Nb in Im-3m
functional: r2SCAN+D3
sound velocity, longitudinal: 4.97 km s⁻¹
transverse sound speed cT: 1.70 km s⁻¹
Debye temperature: 209 K
experiment: longitudinal speed of sound = 4900 m/s (bcc), transverse speed of sound = 2.1 km/s (polycrystal, 293 K), Debye temperature = 275 K (compiled low-temperature limit)

amorphous silicon boron aluminum barium oxynitride (Si0.68B0.17Al0.09Ba0.06O1.294N0.344)
functional: r2SCAN+rVV10
remark: a learned potential made the glass
longitudinal elastic wave speed: 5.96 km s⁻¹
shear sound velocity: 3.44 km s⁻¹

amorphous Si0.5B0.22Mg0.18Al0.1Ox
functional: r2SCAN+rVV10
remark: a learned potential made the glass
longitudinal elastic wave speed: 5.89 km s⁻¹
shear sound velocity: 3.46 km s⁻¹